Calculated properties

* In2HSe3I (space group Cm): r2SCAN+rVV10 volume 29.1 Å³/atom
* CsSn2I4Br (space group I4/mcm, no. 140): r2SCAN+rVV10 theoretical density 5.15 g/cc, formation energy with respect to competing phases 7 meV atom⁻¹, atomisation energy per atom 2.80 eV atom⁻¹
* Li7V2O2Br9 (space group Immm): r2SCAN+U+rVV10 theoretical density 3.88 g/cc, formation energy with respect to competing phases 27 meV atom⁻¹
* Cs2KCuF6 (space group Fm-3m): r2SCAN+rVV10 largest atomic magnetic moment 1.22 μB, μ0M 0.00 T, min(E_non-FM) − EFM -1 meV per magnetic atom
* ordered AlP0.5Sb0.5 (space group R3m, no. 160): LDA theoretical minimum direct energy gap 0.455 eV
* TbLaTe6 (space group Amm2), sheet, 1 layer: PBE+D3(BJ) (remark: not the ground state) cleavage energy Ecl 0.55 J/m^2
* InHF2 (space group P4/mmm, no. 123), biaxially strained by -2.4% in the (001) plane: mBJ conduction-band effective mass 0.48 m_0
* Ca2Al2Se5 (space group P21, no. 4): r2SCAN+rVV10 volume 27.2 Å³/atom
* InAl2N3 (space group P3m1, no. 156), biaxially strained by +1.5% in the (0001) plane: PBEsol Hill shear modulus 84.11 GPa, Hill-averaged Young's modulus 214.4 GPa, elastic tensor component C11 285.8 GPa, elastic tensor component C12 91.46 GPa, elastic tensor component C13 80.52 GPa
* RbTh2Se6 (space group Immm, no. 71): r2SCAN+rVV10 solar absorption efficiency of a flat surface 68 %, quasi-static Q_LSPR (−ε1/ε2) at 633 nm 0.00, reflectance at 633 nm 24 %, daylight transmittance at a film thickness of 200 nm 25 %, reflectivity difference ΔR between polarisations at λ = 633 nm 11 points
* TiCuAl (space group Imma, no. 74): r2SCAN largest atomic magnetic moment 0.97 μB, μ0M 0.35 T, absolute spin polarisation at the Fermi level 15 %, min(E_non-FM) − EFM 31 meV per magnetic atom
* ordered CdSe0.5S0.5 (space group Cm, no. 8): PBE volume 28.1 Å³/atom
* BaCO3 (space group R3m, no. 160), uniaxial strain ε = +1.5% along [0001]: PBEsol Hill shear modulus 23.95 GPa, Hill-averaged Young's modulus 61.67 GPa, elastic tensor component C11 122.1 GPa, elastic tensor component C12 43.87 GPa, elastic tensor component C13 34.95 GPa
* YHS (space group P-6m2, no. 187): HSE06 theoretical smallest valence-to-conduction band separation at the same k-point 3.06 eV
* cubic ReO3 (space group Pm-3m, no. 221), biaxially strained by -2.4% in the (001) plane: PBEsol ρλ figure of merit for c-axis transport 12.86 10⁻¹⁶ Ω m², strain energy per atom 36.52 meV atom⁻¹, ⟨σ∥⟩ (tension positive) -19.83 GPa
* AuCuCd2Pb2 (space group F222): PBE volume 23.1 Å³/atom
* SrNb2O6 (space group P21): r2SCAN volume 13.8 Å³/atom; vs experimental value: SrNb2O6 (P21/c): volume = 13.18 Å³/atom (diffraction)
* reidite (ZrSiO4) (space group I41/a): PBEsol hole conductivity effective mass (directional harmonic mean) 1.467 m_0, Hill shear modulus 110.0 GPa, Hill-averaged Young's modulus 286.8 GPa, elastic tensor component C11 436.9 GPa, elastic tensor component C12 193.2 GPa; vs experimental value: ZrSiO4 (zircon, I41/amd): shear modulus = 98.5 GPa (293 K, resonant ultrasound spectroscopy), Young's modulus = 172 GPa (approximate)
* Cs3GdI6 (space group P-31c, no. 163): PBE theoretical density 3.47 g/cc, formation energy with respect to competing phases 14 meV atom⁻¹, atomisation energy per atom 2.92 eV atom⁻¹
* NaYCu2O4 (space group P4/mmm, no. 123): r2SCAN volume 11.5 Å³/atom
* β-Si3N4 (space group P63/m, no. 176), uniaxial strain ε = +2% along [0001]: HSE06 theoretical electronic band gap 5.32 eV; vs experimental value: unstrained Si3N4 (amorphous): band gap = 5.0 eV (298 K)
* γ-TiAl (space group P4/mmm), +1.5% biaxial strain in the (001) plane: PBEsol lowest optical-branch frequency at the BZ center (negative for an imaginary mode) 274.6 cm^-1, phonon-induced electrical resistivity parallel to the basal plane at 300 K 17.16 μΩ cm, ρph(300 K) along c 28.56 μΩ cm, dimensionless electron–phonon coupling λel-ph 0.443, electron mean free path (EMFP) at 300 K 5.073 nm; vs experimental value: unstrained TiAl (phase not stated): resistivity = 48.5 μΩ cm (fused sample)
* Ru6Ga5Al (space group Pmmm), neutral Al-on-Ga antisite (site 1 of 3), 24-atom cell: PBE mean density of states in a window of roughly ±0.4 eV centred on EF 0.793 states/eV per atom
* Ca5Zn4Ga (space group P4/mmm, no. 123): r2SCAN volume 24.4 Å³/atom